[r2SCAN] Mg3NiIn3Ge2 (P-62m): shear modulus = 29.5 GPa, Young's modulus E = 77.2 GPa, Poisson's ratio ν = 0.31, density ρ = 5.81 g/cc, inverse volume compressibility = 66.9 GPa, A_U = 0.07
[r²SCAN+rVV10] Ge₅O₈(OH)₄ (P1̄): shear modulus = 84 GPa, Young's modulus E = 218 GPa
[r2SCAN] orthorhombic Co₂Si: shear modulus = 118 GPa, Young's modulus E = 303 GPa, Poisson's ratio ν = 0.29, density ρ = 7.74 g/cc, inverse volume compressibility = 235 GPa, A_U = 0.17 [measured: Young's modulus 150 GPa, density 7.28 g/cm³ (273 K)]
[r2SCAN] Rb₂NaTlF₆ (Fm3̄m): shear modulus = 22.3 GPa, Young's modulus E = 56.9 GPa, Poisson's ratio ν = 0.28, density ρ = 5.01 g/cc, inverse volume compressibility = 42.4 GPa, A_U = 0.35
[r2SCAN] Ru₃Sn₇ (Im3̄m): shear modulus = 34.0 GPa, Young's modulus E = 93.2 GPa, Poisson's ratio ν = 0.37, density ρ = 9.08 g/cc, inverse volume compressibility = 120 GPa, A_U = 1.4 [measured: bulk modulus 118.1 GPa (powder, synchrotron X-ray diffraction in a diamond anvil cell below 8 GPa)]
[r2SCAN] CoNiRhPt (I4̄m2): shear modulus = 108 GPa, Young's modulus E = 279 GPa, Poisson's ratio ν = 0.30, density ρ = 13.3 g/cc, inverse volume compressibility = 230 GPa, A_U = 0.82
[r²SCAN+D4] Hf₃Se₂ (I4/mmm): shear modulus = 46 GPa, Young's modulus E = 110 GPa
[r2SCAN] Ti₂PdAl₃ (P6₃/mmc): shear modulus = 88.4 GPa, Young's modulus E = 217 GPa, Poisson's ratio ν = 0.23, density ρ = 4.98 g/cc, inverse volume compressibility = 132 GPa, A_U = 0.01
[r2SCAN] MgCr₄S₈ (R3̄m): shear modulus = 34.1 GPa, Young's modulus E = 86.2 GPa, Poisson's ratio ν = 0.26, density ρ = 3.41 g/cc, inverse volume compressibility = 60.4 GPa, A_U = 0.15
[r2SCAN] TaReSi (P6̄2m): shear modulus = 127 GPa, Young's modulus E = 330 GPa, Poisson's ratio ν = 0.30, density ρ = 14.8 g/cc, inverse volume compressibility = 274 GPa, A_U = 0.60
[r2SCAN] ZrCuAuAl (P6₃mc): shear modulus = 63.1 GPa, Young's modulus E = 165 GPa, Poisson's ratio ν = 0.31, density ρ = 9.30 g/cc, inverse volume compressibility = 144 GPa, A_U = 0.02
[r2SCAN] ZrPd₃In₂ (P4/mmm): shear modulus = 40.6 GPa, Young's modulus E = 110 GPa, Poisson's ratio ν = 0.36, density ρ = 9.80 g/cc, inverse volume compressibility = 129 GPa, A_U = 0.78
[r2SCAN] cubic BiMn₇O₁₂: shear modulus = 72 GPa, Young's modulus E = 194 GPa
[r²SCAN+rVV10] Pd9In7Se4 (R-3m): shear modulus = 35 GPa, Young's modulus E = 95 GPa
[r2SCAN] HfTi₂IrAu₂Al₃ (Amm2): shear modulus = 67.1 GPa, Young's modulus E = 176 GPa, Poisson's ratio ν = 0.31, density ρ = 10.3 g/cc, inverse volume compressibility = 155 GPa, A_U = 0.49
[r2SCAN] LaMn₄Si₂ (Cmmm): shear modulus = 65.6 GPa, Young's modulus E = 155 GPa, Poisson's ratio ν = 0.18, density ρ = 5.54 g/cc, inverse volume compressibility = 81.4 GPa, A_U = 0.40